r2SCAN gives the (101) surface of Sr3Fe2O7 (I4/mmm) (ending in half a plane of O over FeO, O and Sr) a surface energy of 1.14 J/m².
r2SCAN predicts that a neutral Ir monovacancy (V_Ir) in monoclinic SrCa6Ir (#15) (iridium-rich environment) has a formation enthalpy of 1.40 eV.
r²SCAN+rVV10 predicts that SrTl(110) [Pm-3m] on NbP(001) [I41md] has a shortest film–substrate distance of 2.95 Å.
r²SCAN+U and HSE06 predicts that Zn2MnSbO6 (P1) (remark: signs depend on the cell's orientation) has a piezoelectric strain coefficient d31 of 2.7 pC/N, a piezoelectric strain coefficient d32 of 1.4 pC/N, a piezoelectric strain coefficient d33 of -3.5 pC/N, a piezoelectric strain coefficient d34 of -4.3 pC/N, a piezoelectric strain coefficient d35 of -0.1 pC/N and a piezoelectric strain coefficient d36 of -1.1 pC/N.
HSE06 with spin–orbit coupling gives hole carriers in monoclinic Sr3Al2Ge4 (#12) a (S²σ/τ)_max at T = 300 K of 5.5 ×10¹⁰ W/(m K² s), a (S²σ/τ)_max at T = 600 K of 16 ×10¹⁰ W/(m K² s) and a (S²σ/τ)_max at T = 900 K of 30 ×10¹⁰ W/(m K² s).
r2SCAN predicts that monoclinic Ti4VZn (#12) has a single-crystal elastic constant C44 of 55.5 GPa, a single-crystal elastic constant C55 of 66.3 GPa, a single-crystal elastic constant C66 of 87.2 GPa, a single-crystal elastic constant C15 of -29.3 GPa, a single-crystal elastic constant C25 of 8.6 GPa and a single-crystal elastic constant C35 of 17.5 GPa.
r2SCAN predicts that monoclinic Sr4Ir2Ga3 (#12) has a single-crystal elastic constant C46 of -11.3 GPa.
r2SCAN predicts that tetragonal La2AuGa7 (#99) has a bare plasma frequency ωpl of 3.18 eV, a vF,rms of 5.39 ×10⁵ m/s, an electrical resistivity times electron MFP of 29.6 ×10⁻¹⁶ Ω m², a plasma frequency along the direction where it is lowest of 2.58 eV, a ħω_p (max) of 3.44 eV and an electrical resistivity times electron mean free path (ρ·λ) for transport along the best axis of 25.9 ×10⁻¹⁶ Ω m².
r2SCAN predicts that the (101) surface of LiSr2NH2 (Pnma) (ending in SrH over H, from the bulk band edges) has a surface electron affinity of 0.95 eV.
r²SCAN shifted to the HSE06 gap predicts that cubic Mg6ZrO8 (#225) has a static refractive index n(0) of 1.77, a high-frequency dielectric constant ε∞ of 3.14, a refractive index n (λ = 589 nm) of 1.79, an Abbe number Vd of 52, a photon energy hν at the 1 per micron onset of direct absorption of 6.28 eV and a computed absorption edge offset above Eg of 0.07 eV.
r2SCAN predicts that LaScSe2 (R3m) has a 5d-projected local density of states at the Fermi level per eV per lanthanum atom of 0.49, a 4f-projected local density of states at the Fermi level per eV per lanthanum atom of 0.12, a 3d-projected local density of states at the Fermi level per eV per scandium atom of 0.59 and a 4p-projected local density of states at the Fermi level per eV per selenium atom of 0.028.
r²SCAN+U+rVV10 gives O1-CoO2 (evaluated at temperature T = 300 K) a force from third-order IFCs as % of that from second-order IFCs at classical thermal displacements of 12, a % of heat-carrying phonon scattering from 4ph processes of 5 and a percentage of lattice thermal conductivity from wave-like tunnelling of 0.00.
HSE06+D3 gives beta-GaS (#194) a computed minimum vertical band gap of 2.805 eV and a reciprocal of the direction-averaged inverse hole effective mass of 0.537 m_e. When it is measured, the smallest direct gap is 2.79 eV (powder, diffuse reflectance).
PBEsol gives Ni5SnSb (P4/mmm) a lowest zone-center optical phonon frequency (negative if imaginary) of 105.5 cm-1, an ab-plane electron-phonon resistivity at 300 K of 17.69 uOhm cm, a phonon-limited resistivity along the c axis at 300 K of 11.64 uOhm cm, an electron-phonon coupling parameter of 0.208 and an electronic mean free path ℓ at 300 K of 9.163 nm.
r²SCAN+rVV10 gives orthorhombic GeSCl2 (#52) a volumetric mass density of 2.72 g/cm3, a formation energy with respect to competing phases of 8 meV per atom and an E_coh per atom of 3.30 eV per atom.
r2SCAN gives monoclinic Ca3In2Ge4 (#12) an ε2^inter(0.5 eV) of 12, an ε2^inter(0.75 eV) of 9.7, an ε2^inter(1 eV) of 13, an ε2^inter(1.25 eV) of 18, an ε2^inter(1.5 eV) of 23 and an ε2^inter(2 eV) of 25.